Calculated properties

compound & space group & case & theory & result & experiment \\
\hline
PdPtGe & I-4m2 & - & DFT (PBEsol) & Debye temperature from elastic constants 249.1 K & - \\
rhombohedral RhCu4Zn2 intermetallic & No. 166 & - & r2SCAN meta-GGA & elastic shear modulus 48 GPa; Young's modulus 132 GPa & - \\
tetragonal AuP (gold phosphide) & No. 142 & - & r2SCAN meta-GGA & theoretical density 7.55 g/cm3; energy above the convex hull of competing phases 110 meV/atom; cohesive energy 3.45 eV per atom & - \\
w-BN & - & external pressure of 16 GPa & GFN1-xTB (tight binding) & volume per atom 5.7 Å³ per atom & BN (F-43m) at ambient pressure: volume 5.91 Å³/atom (diffraction) \\